First-principles data

Within DFT (PBEsol), B1 lithium bromide (LiBr) is found to have a direction-averaged CLTE at room temperature of 43.51 ×10⁻⁶ K⁻¹, a Gruneisen gamma at room temperature of 1.917, a heat capacity C_p at room temperature of 50.62 J/(mol K) and an entropy at 298.15 K of 71.86 J/(mol K). Measurements on it find a linear thermal expansion coefficient of 50 10⁻⁶/K (NaCl type), a Grüneisen parameter of 1.834 (rock salt, 300 K), a heat capacity of 11.69 cal/(mol K) (298 K) and a standard entropy of 74.3 J/(mol K) (298 K).

Within PET-OMAD-S (machine-learned potential), ScTiN2 (P4/mmm) is found to have a direction-averaged CLTE at room temperature of 6.644 ×10⁻⁶ K⁻¹, a Gruneisen gamma at room temperature of 1.545, a heat capacity C_p at room temperature of 73.56 J/(mol K) and an entropy at 298.15 K of 56.56 J/(mol K).

Within PET-MAD, harmonic (on a structure that the potential relaxed and DFT didn't), LiSr2NTe (P4/mmm) (element: Sr) is found to have a first phononic band gap edge ratio from a machine-learned interatomic potential (upper/lower, 1 when there is no gap) of 1.13, an E_ZP (ML potential) of 35.3 meV/atom, a MLIP vibrational entropy S_vib at 298 K of 165.5 J/(mol K), a harmonic heat capacity at 298 K by a learned potential of 114.0 J/(mol K), a Sr phonon band center (MLIP) of 116 cm^-1 and a one-dimensional root-mean-square displacement of strontium at 298 K (MLIP) of 0.097 Å.

NaCl-type strontia (SrO) was studied in DFT (PBEsol), where its direction-averaged CLTE at room temperature equals 12.86 ×10⁻⁶ K⁻¹, its Gruneisen gamma at room temperature equals 1.645, its heat capacity C_p at room temperature equals 45.76 J/(mol K) and its entropy at 298.15 K equals 54.72 J/(mol K). Experiment gives it a linear thermal expansion coefficient of 13.7 10⁻⁶/K (295 K, compiled room-temperature measurements), a Grüneisen parameter of 1.743 (rock salt, 298 K, thermodynamic, from expansion, bulk modulus and heat capacity), a heat capacity of 45.41 J/(mol K) (298.15 K) and a standard entropy of 54.4 J/(mol K) (298 K).

Within PET-OMAD-S (machine-learned potential), ZrHfO4 (I41/a) is found to have a minimum optical phonon frequency ω_min at the Γ point (imaginary modes negative) of 89.62 cm^-1, a direction-averaged CLTE at room temperature of 10.52 ×10⁻⁶ K⁻¹, an α_⊥c(300 K) of 8.365 ×10⁻⁶ K⁻¹, a linear thermal expansion coefficient parallel to the c axis at room temperature of 14.83 ×10⁻⁶ K⁻¹, a Gruneisen gamma at room temperature of 1.926 and a heat capacity C_p at room temperature of 116.82 J/(mol K).

Within PET-OMat, anharmonic (SCPH), at 300 K (on a structure that the potential relaxed and DFT didn't), ThTi2H6 (R3) (temperature: 300) is found to have a V(300 K) from SCPH with an ML potential of 9.32 Å3/atom and a vibrational entropy at room temperature from SCPH with a machine-learning potential of 113.4 J/(mol K).